1. Br6 Li3 Mo1 [R32]: r2SCAN+D4 net spin moment 0.00 μ_B/atom
2. Li2Mg3F8 [C2/m]: DFT-r2SCAN net spin moment 0.00 μ_B/atom
3. Al1 Cu1 [P$\bar{6}$m2]: DFT-r2SCAN (remark: doubtful) DOS within ~0.4 eV of E$_{F}$ 0.208 states/eV per atom
4. CsKMg2F6 [P4/mmm]: DFT-r2SCAN calculated E$_{g}$ (direct) 8.26 eV
5. kagome potassium vanadium antimonide, compare: mixture: RPBE V$_{0}$ (RPBE) 28.61 A^3/atom, RPBE formation energy -0.248 eV per atom, maximum local magnetic moment (RPBE) 0.55 Bohr magnetons
6. C2 Mo1 W1 [P$\bar{3}$m1]: PET-OMat-S (machine-learned potential) volume per atom 10.6 A^3/atom
7. Al6 Hf1 O12 Sr1 [C2]: HSE06@PBE calculated E$_{g}$ 5.17 eV
8. Ge1 Li2 Pb1 S4 [I$\bar{4}$2m]: DFT-r2SCAN crystal density 4.18 g cm⁻³, energy relative to the most stable decomposition products -14 meV atom⁻¹, cohesive energy 3.66 eV per atom [observed: density = 4.244 g/cm³ (tetragonal, 173 K, calculated from X-ray cell)]
9. Rh$_{3}$Au/Os(0001) (ε = −2%, T = 110 °C, p = 10000 Pa): RPBE (remark: counted from water less hydrogen) O adsorbate energy 0.65 eV
10. nickel monoaluminide(100) [C2/m], film thickness 5.3 Å: DFT-PBEsol calculated E$_{g}$ 0.00 eV [observed: bulk NiAl (CsCl structure, Pm-3m): band gap = 0 eV (metallic, no gap)]
11. rock-salt cesium chloride [Fm$\bar{3}$m]: DFT (LDA) volume per atom 38.0 A^3/atom [observed: volume = 43.24 Å³/atom (diffraction)]
12. Co1 Ga5 Np1 [P4/mmm]: DFT-r2SCAN crystal density 8.91 g cm⁻³, energy relative to the most stable decomposition products -27 meV atom⁻¹, cohesive energy 3.72 eV per atom, DOS at E$_{F}$ 0.41 per eV per atom
13. La2Th [P63mc]: DFT-r2SCAN enthalpy of formation 0.01 eV per atom
14. potassium peroxide [P6$_{3}$/mmc]: PET-OMAD-S (machine-learned potential) VRH shear modulus G 14.07 GPa, Young's modulus (Voigt–Reuss–Hill average) 37.13 GPa, elastic stiffness coefficient c$_{11}$ 67.34 GPa, elastic stiffness coefficient c$_{12}$ 49.09 GPa, elastic stiffness coefficient c$_{13}$ 16.60 GPa, elastic stiffness coefficient c$_{33}$ 38.47 GPa
15. I2 La1 Lu1 O2 [P4mm]: r2SCAN+D4 calculated E$_{g}$ 3.50 eV
16. TiO2 [Pnma]: DFT-PBE static ε$_{r}$ 14.5 [observed: TiO2 (rutile, P42/mnm): static permittivity = 100 (ceramic)]
17. Au4 Cd2 La1 Lu1 [P4/mmm]: DFT-r2SCAN crystal density 12.76 g cm⁻³, cohesive energy 3.69 eV per atom, DOS at E$_{F}$ 0.56 per eV per atom
18. nickel phosphorus trisulfide [C2/m], neutral point defect S$_{Ni}$, pure-element reservoirs, 30-atom supercell: PET-OMat-S (machine-learned potential) (remark: doubtful: it includes the strain energy of another functional's geometry) defect formation energy 2.85 eV
19. B2 AuY [Pm-3m]: DFT-r2SCAN (remark: without LO-TO splitting) highest optical phonon frequency at Γ 99 cm-1
20. rhombohedral LaAlO3 [R-3c], at 9 GPa: DFT-PBEsol (remark: doubtful: the differences between the cells may be largely numerical noise or rounding) softest optical mode frequency at q = 0 (negative if unstable) 26.17 cm-1
21. Cr1 O4 V1 Zn1 [Imma]: DFT-r2SCAN crystal density 5.32 g cm⁻³, energy relative to the most stable decomposition products 8 meV atom⁻¹, cohesive energy 5.33 eV per atom
22. niobium, at p = 20 GPa: DFT-r2SCAN DOS within ~0.2 eV of E$_{F}$ 1.292 states/eV per atom, average band velocity magnitude at E$_{F}$ 6.480 10⁵ m/s, Drude plasma energy ħω_p averaged over directions 10.24 eV, direction-averaged ρλ 3.638 10⁻¹⁶ Ω m² [observed: Nb (Im-3m) at ambient pressure: plasma energy = 7.21 eV (from infrared Drude fit, optical), product of resistivity and mean free path = 3.72 10⁻¹⁶ Ω m² (the material constant of Mayadas et al.)]
23. Hf3 P8 Si3 [Imm2]: PET-MAD-S 1.6 (machine-learned potential) softest optical mode frequency at q = 0 (negative if unstable) 44.14 cm-1
24. Hg3 In2 Se6 [C2]: optB86b-vdW net spin moment 0.00 μ_B/atom
25. calcium fluoride [P6$_{3}$/mmc]: DFT-HSE06 calculated E$_{g}$ 8.19 eV [observed: CaF2 (Fm-3m): optical gap = 11.11 eV (single crystal, synchrotron normal-incidence reflectance)]
26. Mo5 W3 [P2/m]: PET-MAD-S 1.6 (machine-learned potential) VRH shear modulus G 102.0 GPa, Young's modulus (Voigt–Reuss–Hill average) 262.2 GPa, Poisson's ratio (Voigt–Reuss–Hill average) 0.286, longitudinal wave velocity of the polycrystalline aggregate 5.024 km/s, transverse elastic wave velocity in the polycrystal 2.751 km/s, Debye temperature Θ$_{D}$ from the average sound velocity 363.3 K
27. C2 Nb1 Ta1 [P$\bar{3}$m1]: DFT-PBEsol direction-averaged ρλ 10.94 10⁻¹⁶ Ω m², ρλ perpendicular to the c-axis 13.21 10⁻¹⁶ Ω m², c-axis resistivity–mean free path product 8.137 10⁻¹⁶ Ω m², Poisson's ratio (Voigt–Reuss–Hill average) 0.265, longitudinal wave velocity of the polycrystalline aggregate 7.020 km/s, transverse elastic wave velocity in the polycrystal 3.971 km/s
28. Ca1 O2 Sr1 [R$\bar{3}$m]: r2SCAN+rVV10 net spin moment 0.00 μ_B/atom
29. calcium [P6$_{3}$/mmc]: r2SCAN+rVV10 crystal density 1.56 g cm⁻³, energy relative to the most stable decomposition products 2 meV atom⁻¹, cohesive energy 2.21 eV per atom, DOS at E$_{F}$ 1.19 per eV per atom [observed: Ca (fc cubic, Fm-3m): density = 1.55 g/cm³ (293 K); Ca (fcc, Fm-3m): cohesive energy = 1.84 eV per atom (0 K)]
30. titanium nitride, shear strain of +5.4% between the [110] and [001] directions: DFT-PBE softest optical mode frequency at q = 0 (negative if unstable) 495.2 cm-1
31. F1 H7 Mg4 [Amm2], -1.5% [010] uniaxial strain, lateral dimensions fixed: rSCAN calculated E$_{g}$ 4.54 eV
32. Na2 S1 Se2 Ti1 [Imm2]: G₀W₀@r2SCAN calculated smallest vertical QP gap minus fundamental QP gap (G₀W₀ without e–h interaction) 0.10 eV